DFT results

Compound  Space group  System  Functional  Total magnetic moment per atom [Bohr magnetons per atom]  measured
C12H8Br2CuN4  P-1  -  N12  0.04  -
Cu4Sn3  R-3m  -  DFT (r2SCAN)  0.00  -
Ni11In5  P2/m  -  DFT (r2SCAN)  0.00  -
trigonal Cr3NbHf2N6  P3m1  pressure: 10 GPa  hybrid DFT (HSE06)  0.62  -
trigonal KNi(SO4)2  P-3  -  r²SCAN+U  0.00  -
LiC6  P-6m2  -  DFT (r2SCAN)  0.00  -
Cu3Au-type PtNi3  -  +1% equibiaxial strain in (110)  DFT-PBEsol  0.61  unstrained PtNi3 (Cu3Au type (L1_2), ordered, Pm-3m): saturation moment per atom 0.38 μB (annealed, ordered; extrapolated to 0 K)
K2MgV3F12  C2/m  -  r²SCAN+U  0.39  -
tetragonal ZrNiP2  P4/nmm  -  DFT (r2SCAN)  0.00  -
monoclinic KNaCuBr4  P21/m  -  r²SCAN+U+rVV10  0.00  -
orthorhombic (NO2)OsF6  Cmmm  -  r²SCAN+rVV10  0.00  -
Li2TiV2O6  P-1  -  r²SCAN+U  0.00  -
hexagonal NaBa3RuIrO9  P63mc  -  DFT (r2SCAN)  0.00  -
tetragonal MnFePtNi9  P4mm  -  WC  0.98  -
orthorhombic Fe3CoB2  Fmm2  -  HSEsol  1.60  -
rhombohedral NaCrSe2  R-3m  -  DFT (r2SCAN)  0.75  saturation moment per atom 0.75 μB (single crystal, in a saturating field, 2 K, SQUID magnetometry)
tetragonal Y2Hf2CuTe2  I4/mmm  -  DFT (r2SCAN)  0.00  -
rhombohedral Ba3Ru2O8  R-3m  -  DFT (r2SCAN)  0.15  -
cubic V4Co2C  Fd-3m  -  DFT (r2SCAN)  0.55  -
VPd2NiGe2  P21/m  (001) surface, 14.4 Å film  DFT-PBEsol  0.18  -
trigonal Tl3Cd2MnF9  P-3m1  -  r²SCAN+U  0.00  -
rhombohedral Ni2ZrSnO6  R3  -  r²SCAN+U  0.00  -
monoclinic CaCr6Sn  P21/m  -  DFT (r2SCAN)  0.00  -
orthorhombic K2LiSi4As5Te2  Cmc21  -  DFT (r2SCAN)  0.00  -